First-principles data

When Cs4KGdS4 (I-4) is calculated with PBE, the maximum local magnetic moment is 6.90 Bohr magnetons, the saturation magnetisation μ_0M_s is 0.20 T and the ferromagnetic stabilization energy relative to the lowest competing magnetic order is 0.0 meV per magnetic atom.
When TiMnRh4Al2 intermetallic (P4/mmm, tetragonal) is calculated with r2SCAN+rVV10, the maximum local magnetic moment is 3.90 Bohr magnetons, the saturation magnetisation μ_0M_s is 0.51 T, the Fermi-level spin polarization magnitude is 31 % and the ferromagnetic stabilization energy relative to the lowest competing magnetic order is 40.8 meV per magnetic atom.
When sodium tetrafluoroferrate (NaFeF4) (Fdd2, orthorhombic) is calculated with r2SCAN+U, the maximum local magnetic moment is 4.00 Bohr magnetons, the saturation magnetisation μ_0M_s is 0.00 T and the ferromagnetic stabilization energy relative to the lowest competing magnetic order is -40.6 meV per magnetic atom.
When iron zirconium fluoride (FeZrF6) (P-1, triclinic) is calculated with r2SCAN+U, the maximum local magnetic moment is 3.48 Bohr magnetons, the saturation magnetisation μ_0M_s is 0.00 T and the ferromagnetic stabilization energy relative to the lowest competing magnetic order is 0.0 meV per magnetic atom.
When Cr2Mo2Si2N7 (P-3m1, trigonal) is calculated with r2SCAN, the maximum local magnetic moment is 2.46 Bohr magnetons, the saturation magnetisation μ_0M_s is 0.00 T, the Fermi-level spin polarization magnitude is 0.0 % and the ferromagnetic stabilization energy relative to the lowest competing magnetic order is -151 meV per magnetic atom.
When manganese iron gallium nitride (Mn2FeGaN) (C2/m, monoclinic) is calculated with r2SCAN, the maximum local magnetic moment is 2.93 Bohr magnetons, the saturation magnetisation μ_0M_s is 0.00 T, the Fermi-level spin polarization magnitude is 0.0 % and the ferromagnetic stabilization energy relative to the lowest competing magnetic order is -111 meV per magnetic atom.
We ran r2SCAN+U on CaFe2O4 (Cmc21) and found that its maximum local magnetic moment is 3.67 Bohr magnetons, its saturation magnetisation μ_0M_s is 0.00 T and its ferromagnetic stabilization energy relative to the lowest competing magnetic order is -296 meV per magnetic atom. As measured, CaFe2O4 (Pnma) has an ordered moment of 4 μB (for Fe, 4.2 K).
We ran r2SCAN on Sc2PdAl3 (P63/mmc) (remark: the magnetic order is undecided) and found that its maximum local magnetic moment is 0.31 Bohr magnetons, its saturation magnetisation μ_0M_s is 0.11 T, its Fermi-level spin polarization magnitude is 49 % and its ferromagnetic stabilization energy relative to the lowest competing magnetic order is 3 meV per magnetic atom.
When gadolinium vanadium tungsten oxide (GdVWO6) (Pc, monoclinic) is calculated with r2SCAN, the maximum local magnetic moment is 6.85 Bohr magnetons, the saturation magnetisation μ_0M_s is 0.00 T and the ferromagnetic stabilization energy relative to the lowest competing magnetic order is -27 meV per magnetic atom.
When cobalt rhenium chloride (CoReCl6) (P-6, hexagonal) is calculated with r2SCAN+U+rVV10, the maximum local magnetic moment is 2.59 Bohr magnetons, the saturation magnetisation μ_0M_s is 0.00 T and the ferromagnetic stabilization energy relative to the lowest competing magnetic order is -67 meV per magnetic atom.
When Li7Co3O8(O2) (C2/m, monoclinic) is calculated with r2SCAN+U, the maximum local magnetic moment is 0.96 Bohr magnetons, the saturation magnetisation μ_0M_s is 0.00 T and the ferromagnetic stabilization energy relative to the lowest competing magnetic order is -5 meV per magnetic atom.
We ran r2SCAN on Fe2SiSe4 (Pnma, orthorhombic) and found that its maximum local magnetic moment is 3.41 Bohr magnetons, its saturation magnetisation μ_0M_s is 0.00 T and its ferromagnetic stabilization energy relative to the lowest competing magnetic order is -85 meV per magnetic atom. In the lab, it shows an ordered moment of 4.04 μB (olivine-type orthorhombic, for Fe, 80 K, powder neutron diffraction).
We ran r2SCAN on Ba3Cr2O8 (R-3m) (remark: the magnetic order is undecided) and found that its maximum local magnetic moment is 0.74 Bohr magnetons and its saturation magnetisation μ_0M_s is 0.00 T.
When cobalt manganese tungsten oxide (Co2MnWO6) (R3, rhombohedral) is calculated with r2SCAN+U, the maximum local magnetic moment is 4.15 Bohr magnetons and the ferromagnetic stabilization energy relative to the lowest competing magnetic order is -15.6 meV per magnetic atom.
We ran r2SCAN+rVV10 on NaNi4O4F (I4/mmm, tetragonal) and found that its maximum local magnetic moment is 1.57 Bohr magnetons, its saturation magnetisation μ_0M_s is 0.00 T and its ferromagnetic stabilization energy relative to the lowest competing magnetic order is -147 meV per magnetic atom.
We ran r2SCAN on NiPd6Tl intermetallic (P4/mmm, tetragonal) and found that its maximum local magnetic moment is 1.10 Bohr magnetons, its saturation magnetisation μ_0M_s is 0.00 T, its Fermi-level spin polarization magnitude is 0.0 % and its ferromagnetic stabilization energy relative to the lowest competing magnetic order is 0.0 meV per magnetic atom.